Within r²SCAN, YHf3N3 (space group #191) is found to have a cell volume per atom of 16.6 Å³/atom.
As measured, Sc2O3 (Ia-3) has a volume of 11.96 Å³/atom (diffraction). Within r²SCAN, Sc2O3 (scandium oxide) (space group #62) (spin-unpolarized) is found to have a cell volume per atom of 11.2 Å³/atom.
Within r²SCAN, a random alloy of LaIn0.5Y0.5O3 (space group #62) is found to have a cell volume per atom of 14.7 Å³/atom.
Within HISS, V4CoNi3Si4 (space group #25) is found to have a cell volume per atom of 13.1 Å³/atom.
In experiments on unstrained Cr2B (I4/mcm), the volume is 9.67 Å³/atom (diffraction). Within HSE06, Cr2B (space group I4/mcm) (-1% biaxial strain in the (001) plane) is found to have a cell volume per atom of 8.9 Å³/atom.
Within BEEF-vdW, MgCdZn3O5 (space group #160) is found to have a cell volume per atom of 13.4 Å³/atom.
Ga7N2As3Sb2 (space group R3m) (at 1 GPa) was studied in r²SCAN, where its cell volume per atom equals 20.7 Å³/atom.
Within PET-OMat-S (machine-learned potential), BaAl2SnO6 (space group #123) (under 12 GPa) is found to have a cell volume per atom of 10.4 Å³/atom.
Hf2TiSiO8 (space group I-4m2) was studied in PBEsol, where its cell volume per atom equals 11.3 Å³/atom.
Si3C (space group #115) was studied in r²SCAN, where its cell volume per atom equals 14.7 Å³/atom.
V2S3Se (space group #156) was studied in rev-vdW-DF2, where its cell volume per atom equals 17.4 Å³/atom.
Within r²SCAN, Na3Tl(PO4)2 (space group #12) is found to have a cell volume per atom of 12.2 Å³/atom.
Cu2Sn2O5 (space group #7) was studied in r2SCAN+rVV10, where its cell volume per atom equals 12.0 Å³/atom.
Ba3PbZr2O9 (space group #164) was studied in MACE-MPA-0 (machine-learned potential), where its cell volume per atom equals 15.7 Å³/atom.
Al2B3N5 (space group #119) (under 8 GPa) was studied in PET-MAD-S 1.6 (machine-learned potential), where its cell volume per atom equals 7.3 Å³/atom.
Mg2CdZnO4 (space group I-42m) (+2.4% biaxial strain in the (001) plane) was studied in AM05, where its cell volume per atom equals 13.1 Å³/atom.